First-principles data

Calculations on Hf on AlGaSb2(110) with r²SCAN with HSE06 band edges (remark: this method failed a lab check: a barrier's change between two contacts on one III–V crystal; this method failed a lab check: a barrier's change between two nitrides or other such compounds on Si or Ge) yield an electron barrier of 0.351 eV and a hole barrier of 0.497 eV.
Calculations on VBr2 in No. 166 with r²SCAN+U+rVV10 yield an energy above hull of 0.0 meV/atom and a density of 4.54 g/cm³. In experiments on VBr2 (hexagonal, P-3m1), the density is 4.58 g/cm³.
Calculations on O_i[0] in TaRuPt2 in No. 123 (32-atom cell) with DFT (r2SCAN) yield a largest shift of a host atom of 0.248 Å.
With DFT (r2SCAN), we obtain for Sc5Pd4Ga in No. 123 an energy of formation of -0.86 eV per atom.
Calculations on RaCuTe2O7 in No. 40 with r²SCAN shifted to the HSE06 gap yield a refractive index at long wavelengths of 1.98, an electronic permittivity of 3.93, a refractive index at 589 nm of 2.03, a birefringence at long wavelengths of 0.163, a birefringence at 589 nm of 0.203 and a Abbe number of 25.
With r²SCAN+DMFT at 600 K with a fixed double counting, paramagnetic, we obtain for L12 FePd3 in No. 221 (double counting: fixed, kelvin: 600) a paramagnet's gap by DMFT of 0.0 eV, a paramagnet's largest lasting local moment along one axis by DMFT of 3.04 μB and a largest instantaneous local moment along one axis by DMFT of 3.16 μB. Experimentally, FePd3 (Pm-3m) has a band gap of 0 eV (a metal, no gap).
Calculations on ordered WTe0.5Se0.75S0.75 in No. 160 (carriers: holes) with PBEsol, with the gap widened to HSE06's yield an electronic permittivity with the gap widened to HSE06's of 11.3 and a static permittivity with the gap widened to HSE06's of 11.6.
Calculations on La2Ni2Ga in No. 15 with DFT (r2SCAN) yield an electrons per atom (filled shells, La 5d) of 2.3, a band centre from the Fermi level (filled shells, La 5d) of -2.21 eV, an electrons per atom (filled shells, La 4f) of 0.2, a band centre from the Fermi level (filled shells, La 4f) of -1.57 eV, an electrons per atom (filled shells, Ni 3d) of 8.8 and a band centre from the Fermi level (filled shells, Ni 3d) of -1.91 eV.
Calculations on Sr4Cr3O10 in No. 139 (+0.8% biaxial strain in the (001) plane) with DFT (r2SCAN) (remark: not the ground state) yield a lattice constant a of 3.868 Å, a lattice constant c of 27.38 Å, a density of 5.404 g/cm³, a mean distance to the nearest neighbour of 2.064 Å, a shortest distance from O to its first shell of neighbours of 1.845 Å and a longest distance from O to its first shell of neighbours of 1.951 Å.
With DFT (r2SCAN), we obtain for Mg8Ir2Zn in No. 12 a states at the Fermi level of 0.25 per eV per atom.
With DFT (r2SCAN), we obtain for HfTi2Rh5 in No. 55 a colour CIELAB (L*) of 80, a colour CIELAB (a*) of 2, a colour CIELAB (b*) of -2 and a colour CIELAB (C*) of 2.
With DFT (r2SCAN), we obtain for SmCuSi in No. 194 an energy of formation of -0.71 eV per atom.
With DFT (r2SCAN), we obtain for La2Zn5Sn in No. 63 a mean Bader charge (La) of 1.44 e, a mean Bader charge (Zn) of -0.35 e and a mean Bader charge (Sn) of -1.11 e.
With DFT-PBEsol, we obtain for wolframite-type InVO4 (+3% biaxial strain in the (001) plane) (remark: without LO-TO splitting) a top optical phonon of 773 cm⁻¹. In experiments on unstrained InVO4 (Cmcm), the highest zone-centre phonon is 918 cm⁻¹ (Raman).
Calculations on Ca5IrAu2 in No. 55 with DFT (r2SCAN) yield a plasma frequency of 2.49 eV, a rms Fermi velocity of 4.01 ×10⁵ m/s, a resistivity times mean free path of 34.1 ×10⁻¹⁶ Ω m², a lowest plasma frequency of 2.26 eV, a highest plasma frequency of 2.63 eV and a resistivity times mean free path along best axis of 32.1 ×10⁻¹⁶ Ω m².
Calculations on Bi2RuO6 in No. 12 with hybrid DFT (HSE06) yield a calculated band gap of 1.37 eV.